Benchmark for herzenbergite (SnS)

### Hole mobility at 300 K
| source | value | notes |
|---|---|---|
| PBEsol on HSE06 bands + SOC | 35.55 cm²/(V s) | calculated |
| experiment | 90 cm²/(V s) | 295 K |
| experiment | 7.32 cm²/(V s) | polycrystal, 9e+14 carriers per cm³, 295 K, Hall mobility, van der Pauw Hall effect |

### Thermal expansion at 300 K
| source | value | notes |
|---|---|---|
| r2SCAN | 14.09 10⁻⁶/K | calculated |
| experiment | 14.1 10⁻⁶/K | α, 300 K, average over axes |

### Static dielectric constant
| source | value | notes |
|---|---|---|
| HSE06 | 25.6 | calculated |
| RPBE | 17.7 | calculated |
| r²SCAN+rVV10 | 27.6 | calculated |
| BLYP | 12.8 | calculated |
| LDA | 47.5 | calculated |
| PBE0 | 24 | calculated |
| PBE+D3 | 42.3 | calculated |
| B3LYP | 12.6 | calculated |
| PBEsol | 44.9 | calculated |
| r2SCAN | 23.1 | calculated |
| PBE | 29.6 | calculated |
| r²SCAN and r²SCAN+rVV10 | 27.6 | calculated |
| r²SCANh | 21.7 | calculated |
| r²SCAN+D3 | 27 | calculated |
| experiment | 32 | orthorhombic, distorted NaCl |

### Bulk modulus
| source | value | notes |
|---|---|---|
| LDA | 44.6 GPa | calculated |
| r²SCAN+rVV10 | 32.7 GPa | calculated |
| rev-vdW-DF2 | 32.35 GPa | calculated |
| rVV10 | 31.32 GPa | calculated |
| vdW-DF2 | 20.86 GPa | calculated |
| r2SCAN | 25 GPa | calculated |
| experiment | 36.6 GPa | synchrotron powder XRD under pressure |
| experiment | 38.68 GPa | polycrystal, 97% dense, ultrasonic speeds |

### Formation energy
| source | value | notes |
|---|---|---|
| vdW-DF3-opt2 | -0.541 eV/atom | calculated |
| r²SCANh | -0.477 eV/atom | calculated |
| BLYP | -0.456 eV/atom | calculated |
| PET-OMat-S (machine-learned potential) | -0.458 eV/atom | calculated |
| PET-OMAD-S (machine-learned potential) | -0.503 eV/atom | calculated |
| HSE06 | -0.441 eV/atom | calculated |
| PBE0 | -0.445 eV/atom | calculated |
| PBE | -0.455 eV/atom | calculated |
| vdW-DF2 | -0.585 eV/atom | calculated |
| B3LYP | -0.462 eV/atom | calculated |
| PBEsol | -0.487 eV/atom | calculated |
| LDA | -0.565 eV/atom | calculated |
| r²SCAN+D3 | -0.517 eV/atom | calculated |
| r²SCAN0 | -0.458 eV/atom | calculated |
| experiment | -100 kJ/mol, or -0.5182 eV/atom | formation enthalpy, 298 K |
| experiment | -100 kJ/mol, or -0.518 eV/atom | formation enthalpy, 298 K |
| experiment | -24 kcal/mol, or -0.52 eV/atom | formation enthalpy, herzenbergite |

### Volume
| source | value | notes |
|---|---|---|
| AM05 | 23.8 Å³/atom | calculated |
| PBE0 | 25.28 Å³/atom | calculated |
| LDA | 22.98 Å³/atom | calculated |
| MACE-MPA-0 (a learned potential that was trained on PBE), at its own relaxed structure and not DFT's | 26.12 Å³/atom | calculated |
| PET-OMAD-S (machine-learned potential) | 23.2 Å³/atom | calculated |
| PBEsol | 23.41 Å³/atom | calculated |
| r²SCAN+rVV10 | 24.56 Å³/atom | calculated |
| SCAN | 25.16 Å³/atom | calculated |
| r²SCANh | 25.52 Å³/atom | calculated |
| vdW-DF2 | 29.64 Å³/atom | calculated |
| r²SCAN+D3 | 24.57 Å³/atom | calculated |
| PBE | 25.63 Å³/atom | calculated |
| HSE06+D3 | 23.06 Å³/atom | calculated |
| HSE06 | 25.27 Å³/atom | calculated |
| experiment | 24.54 Å³/atom | diffraction |
| experiment | 24.31 Å³/atom | diffraction |
| experiment | 24.19 Å³/atom | diffraction |

### Heat capacity at 300 K
| source | value | notes |
|---|---|---|
| r2SCAN | 47.66 J/(K mol SnS) | calculated |
| experiment | 49.3 J/(mol K) | heat capacity, B29, 298.15 K |
| experiment | 49.25 J/(mol K) | heat capacity, 298 K |
| experiment | 11.8 cal/(mol K) | heat capacity, 298 K |

### Longitudinal speed of sound
| source | value | notes |
|---|---|---|
| rev-vdW-DF2 | 3.437 km/s | calculated |
| PBE | 3.06 km/s | calculated |
| AM05 | 3.41 km/s | calculated |
| r2SCAN | 3.14 km/s | calculated |
| optB88-vdW | 3.37 km/s | calculated |
| revPBE+D3 | 3.77 km/s | calculated |
| RPBE | 1.98 km/s | calculated |
| vdW-DF2 | 2.84 km/s | calculated |
| PBEsol | 3.66 km/s | calculated |
| LAK | 2.89 km/s | calculated |
| optB86b-vdW | 3.53 km/s | calculated |
| BEEF-vdW | 2.93 km/s | calculated |
| r²SCAN+D3 | 3.43 km/s | calculated |
| LDA | 3.82 km/s | calculated |
| experiment | 3715 m/s, or 3.715 km/s | ultrasonic pulse echo |

### Shear modulus
| source | value | notes |
|---|---|---|
| LDA | 26.9 GPa | calculated |
| r²SCAN+rVV10 | 22 GPa | calculated |
| rVV10 | 17.86 GPa | calculated |
| rev-vdW-DF2 | 20.74 GPa | calculated |
| r2SCAN | 18 GPa | calculated |
| vdW-DF2 | 10.25 GPa | calculated |
| experiment | 14.5 GPa | ultrasonic pulse echo |
| experiment | 23.11 GPa | polycrystal, 97% dense, ultrasonic speeds |
| experiment | 23.1 GPa | at room temperature, from the speeds of sound, on a sintered polycrystal |

### Young's modulus
| source | value | notes |
|---|---|---|
| rVV10 | 45.03 GPa | calculated |
| rev-vdW-DF2 | 51.27 GPa | calculated |
| r²SCAN+rVV10 | 54 GPa | calculated |
| r2SCAN | 44 GPa | calculated |
| LDA | 67.2 GPa | calculated |
| vdW-DF2 | 26.42 GPa | calculated |
| experiment | 39.6 GPa | ultrasonic pulse echo |